WC run on tetragonal Bi2O2Se in #139, +1.5% uniaxial strain along [001] finished: calculated Eg = 0.46 eV
RS-DDH run on tetragonal LaSeF in #129, on the lattice of YSeF finished: calculated Eg = 1.49 eV [expt.: unstrained LaSeF (P4/nmm): band gap 2.2 eV]